First-principles data

Ir(100) deposited on NbPd3(001), coincidence cell 2 | r2SCAN+rVV10 | ideal work of separation 7.36 J m-2 | shortest nearest-neighbor distance across the interface 2.72 Å | work function difference (Ir minus NbPd3) 0.904 eV
In3AsTe3 (Cm), (310) surface | r2SCAN+rVV10 | surface energy σ 0.53 J m-2
C15H26Br2N2Zn (P1) | r2SCAN+rVV10 | calculated E_g (direct) 5.07 eV
TaAu (P4/mmm) | SevenNet-l3i5 (machine-learned potential) | lowest zone-centre optic mode frequency (negative when imaginary) 99.31 cm^-1
NaCaBN2 (I-4m2) | MS2 | calculated minimum direct band gap 2.211 eV
NbCoNiAl (F-43m), +2% uniaxial strain along [111] | r²SCAN | lowest zone-centre optic mode frequency (negative when imaginary) 164.2 cm^-1
amorphous Si75Zr25 oxynitride with 14% N | r2SCAN+rVV10 (remark: a learned potential made the glass; this method failed its lab check; its conductivities tend to be low) | AF thermal conductivity at 100 K 0.410 W m⁻¹ K⁻¹ | AF thermal conductivity at 150 K 0.571 W m⁻¹ K⁻¹ | AF thermal conductivity at 200 K 0.685 W m⁻¹ K⁻¹ | AF thermal conductivity at 250 K 0.768 W m⁻¹ K⁻¹ | AF thermal conductivity at 400 K 0.918 W m⁻¹ K⁻¹ | AF thermal conductivity at 500 K 0.973 W m⁻¹ K⁻¹
C8H18BrLiN2O4 (Fdd2) | r2SCAN+rVV10 | energy above the hull (EAH) 120 meV atom⁻¹ | cohesion energy 4.26 eV/atom | mass per unit volume 1.52 g cm⁻³
ZnFeSnO4 (Imma) | r2SCAN+U | density of states effective mass for electrons 0.28 m_e | effective DOS N_c (T = 300 K) 3.7e+18 cm⁻³ | energy offset of the next same-spin conduction band 2.55 eV | valence-band hole effective mass 11 m_e | valence-band density-of-states effective mass 12 m_e | valence-band effective DOS at 300 K 1.1e+21 cm⁻³
ordered Hf0.25Ti0.75MoC2 (P-1), N replacing C (site 2 of 3), 1 in 24 | r²SCAN | substitution energy E_sub -1.45 eV
CuAlGeTe4 (I-4) | r2SCAN+rVV10 | V_zz at the Cu nucleus 0.75 ×10²¹ V/m² | asymmetry parameter η of the Cu EFG tensor 0.00 | abs(C_Q) for Cu 4.01 MHz | maximum copper nuclear quadrupole resonance (NQR) frequency 2.00 MHz | V_zz at the Al nucleus 0.24 ×10²¹ V/m² | asymmetry parameter η of the Al EFG tensor 0.00
NbO (Pm-3m), +0.5% uniaxial strain along [111] | N12 | volume 12.2 A^3/atom; vs observed: unstrained NbO (Pm-3m): volume 12.44 Å³/atom (diffraction)
K3YIr2O9 (P63/mmc) | r²SCAN | maximum spin moment within an atomic sphere 0.95 Bohr magnetons | energy of the most stable non-altermagnetic spin configuration with respect to the most stable altermagnetic one -77 meV per magnetic atom
BaAgAsS4 (I-4) | r2SCAN+rVV10 shifted to the HSE06 gap | long-wavelength refractive index 2.26 | high-frequency relative permittivity 5.12 | refractive index at 589 nm 2.45 | long-wavelength birefringence 0.237 | birefringence (λ = 589 nm) 0.265 | threshold energy for direct absorption of 1 per micrometer 2.65 eV
SnP2O6F2 (P-3) | r2SCAN+rVV10 | root-mean-square displacement of tin along the c axis at 298 K 0.107 Å | r.m.s. amplitude of thermal vibration of Sn transverse to the c-axis at T = 298 K 0.072 Å | root-mean-square displacement of phosphorus along the c axis at 298 K 0.096 Å | r.m.s. amplitude of thermal vibration of P transverse to the c-axis at T = 298 K 0.080 Å | root-mean-square displacement of oxygen along the c axis at 298 K 0.132 Å | r.m.s. amplitude of thermal vibration of O transverse to the c-axis at T = 298 K 0.094 Å
La6PtZn5 (Cmmm) | r²SCAN | average atomic basin volume of lanthanum from Bader analysis 24.7 Å^3 | average atomic basin volume of platinum from Bader analysis 32.2 Å^3 | average atomic basin volume of zinc from Bader analysis 26.6 Å^3